First-principles data

Re$_5$Os$_3$Pd$_4$ (R3m), NM calculation; DFT-r2SCAN; mass density: 18.37 g cm⁻³; crystal binding energy relative to isolated atoms: 6.56 eV/atom; D(E$_F$): 0.93 per eV per atom
KBaSb (P6$_3$/mmc); BEEF-vdW; mass density: 4.08 g cm⁻³
Ba$_2$NiWO$_6$ (R$\bar{3}$m); DFT-r2SCAN; volume: 13.7 Å³ per atom [measured: Ba2NiWO6 (Fm-3m): volume = 13.11 Å³/atom (diffraction)]
In2ZrBr3Cl3 (R3); r2SCAN+rVV10; energy above the lowest-energy combination of other phases: 8 meV atom⁻¹